Formula	Symmetry	Case	Functional	Remark	Result	experiment
SnSe2	-	free-standing 2D crystal	PBEsol	-	electron affinity 5.23 eV	-
PbCl2-type BaCl2	-	(010) facet, 4.7 Å thick film	PBEsol	-	surface electron affinity 2.15 eV	-
Ga3AsN2	Cmc21	(010) surface, 8.9 Å film	PBEsol	-	surface electron affinity 4.06 eV	-
Hf3SeS4Te	-	sheet	PBE0@PBE	-	electron affinity 4.27 eV	-
GdAgS2	R3m	(11-20) facet, 8.8 Å thick film	PBE	-	surface electron affinity 3.83 eV	-
CoSbS	P2_13	(001) facet, 5.8 Å thick film	LDA	-	surface electron affinity 4.54 eV	-
low cristobalite (SiO2)	-	(100) facet, 4.9 Å thick film	HSE06@PBE	-	surface electron affinity 2.18 eV	SiO2 (amorphous): surface electron affinity 0.9 eV (300 K, approximate)
anatase TiO2	I41/amd	(110) surface, 6.7 Å film	HSE06	-	surface electron affinity 3.91 eV	TiO2 (anatase, I41/amd): surface electron affinity 4.1 eV (conduction band minimum relative to vacuum)
Ge4SSeTe2	Cm	(010) facet, 8.0 Å thick film	PBEsol	-	surface electron affinity 4.12 eV	-
corundum-type Ga2O3	-	(0001) facet, 6.7 Å thick film	PBEsol	-	surface electron affinity 4.09 eV	Ga2O3 (C2/m): surface electron affinity 4 eV
tetragonal HfO2	-	(100) facet, 5.4 Å thick film	r2SCAN	-	surface electron affinity 1.98 eV	HfO2 (phase not stated): surface electron affinity 2.5 eV
ordered Sn0.5Ge0.25Si0.25	R3m	(11-20) facet, H-passivated thin film, t = 4.3 Å	r²SCAN+D3(BJ)	-	surface electron affinity 3.05 eV	-
ordered Sn0.5Ge0.5	F-43m	(110) facet, H-passivated thin film, t = 4.4 Å	PBE	-	surface electron affinity 3.52 eV	-
wurtzite SiC	-	(11-20) facet, H-passivated thin film, t = 7.7 Å	PBE	-	surface electron affinity 2.07 eV	-
ordered Sn0.5Ge0.5O2	P-42_1m	(100) facet, 4.6 Å thick film	PBE	-	surface electron affinity 5.70 eV	-
orthorhombic GeSe	-	free-standing 2D crystal, number of layers: 4	rev-vdW-DF2	-	surface electron affinity 3.92 eV	GeSe (Pnma): surface electron affinity 4.27 eV (ionisation energy less the band gap)
wurtzite MgSe	P6_3mc	(10-10) facet, 18.3 Å thick film	RPBE+D3	-	surface electron affinity 3.56 eV	-
Bi2SeTe2	-	free-standing 2D crystal, bilayer, 180° twist, Te on top of Te	PBE+D3(BJ)	-	electron affinity 4.45 eV	-
rutile GeO2	-	(001) facet, 5.8 Å thick film	PBEsol	-	surface electron affinity 5.60 eV	-
rock-salt KF	-	(001) facet, 5.3 Å thick film	SCAN	-	surface electron affinity 0.41 eV	-
GeSSe	-	free-standing 2D crystal	rev-vdW-DF2	doubtful	electron affinity 6.25 eV	-
In2ScAlAs4	P3m1	(11-20) surface, 8.4 Å film	PBEsol	-	surface electron affinity 3.99 eV	-
SnSeS	-	thin (110)-oriented layer, thickness ≈ 8 Å, indexed as {100} in the underlying cubic cell, Te substituted for the outermost S	PBE	-	electron affinity 5.06 eV	-
ordered In0.5Ga0.5Se	-	free-standing 2D crystal	LDA	doubtful	electron affinity 4.01 eV	-
MoSeTe	-	free-standing 2D crystal, bilayer, one layer rotated by 180°, Se directly above Te	PBE+D3(BJ)	doubtful	electron affinity 3.40 eV	-
Al2NP	P3m1	(11-20) surface, 5.2 Å film	HSE06	-	surface electron affinity 3.60 eV	-
Al3In2GaSe6	-	sheet	r2SCAN	doubtful	electron affinity 3.62 eV	-
MoSTe	-	free-standing 2D crystal	r²SCAN+rVV10	doubtful	electron affinity 4.93 eV	-
BiSb3Se2Te4	Cm	(010) facet, 8.4 Å thick film	revPBE	-	surface electron affinity 3.96 eV	-
Zn3S2Se	Imm2	(100) facet, 3.9 Å thick film	PBEsol	-	surface electron affinity 3.29 eV	-
Cd2Zn3Se4Te	Imm2	(100) surface, 4.2 Å film	LDA	-	surface electron affinity 3.75 eV	-
Ga2AlN3	P3m1	(11-20) facet, 4.7 Å thick film	HSE06@PBE	-	surface electron affinity 3.76 eV	-